Simulation summary

Compound & Space group & Case & Theory & Remark & Result & measured \\
\hline
monoclinic CoGe & C2/m & - & LDA & - & computed bandgap 0.00 eV & CoGe (P213): band gap 0 eV (metallic, no gap) \\
P$\bar{3}$m1 tin diselenide (0001) with a Pnma ZrPtGe(001) overlayer & - & - & r2SCAN+rVV10 & - & closest atomic contact across the interface 2.37 Å; interfacial dipole -0.925 eV & - \\
orthorhombic Y$_{2}$Cu$_{3}$Au & Imm2 & - & r2SCAN & - & average Bader volume of Y 16.0 Å^3; average Bader volume of Cu 19.2 Å^3; average Bader volume of Au 27.7 Å^3 & - \\
MnPt3 & I4/mmm & - & r2SCAN & - & modulus of rigidity (G) 88.4 GPa; Young modulus 234 GPa; ν 0.33; ρ 17.7 g/cm³; bulk modulus B 223 GPa; elastic anisotropy (universal index) 0.35 & - \\
orthorhombic Co$_{2}$As & Amm2 & - & r2SCAN & - & d ln μ/d ln V of the magnetic moment μ 1.78; bulk modulus B 169 GPa & - \\
NiPd5Al2 & Pbam & - & r2SCAN & - & formation energy -0.58 eV per atom & - \\
monoclinic Cs$_{2}$CeHo$_{2}$Se$_{6}$ & C2/m & - & r2SCAN+rVV10 shifted to the HSE06 gap & 4f levels left out & computed absorption onset relative to the band gap 0.28 eV; direct absorption onset at α = 10 μm⁻¹ 2.56 eV; α$_{direct}$ at λ = 589 nm 0.024 per μm; limiting efficiency of a 0.5-micrometre-thick solar cell based on the direct absorption spectrum 15.0 % & - \\
orthorhombic Co$_{6}$CuAg & Pmm2 & at 5 GPa & r2SCAN & - & lattice parameter a 4.085 Å; unit cell dimension b 5.129 Å; unit-cell edge length c 4.367 Å; ρ 9.528 g/cm³; mean nearest-neighbour distance 2.439 Å; minimum distance from Co to its nearest neighbors 2.381 Å & - \\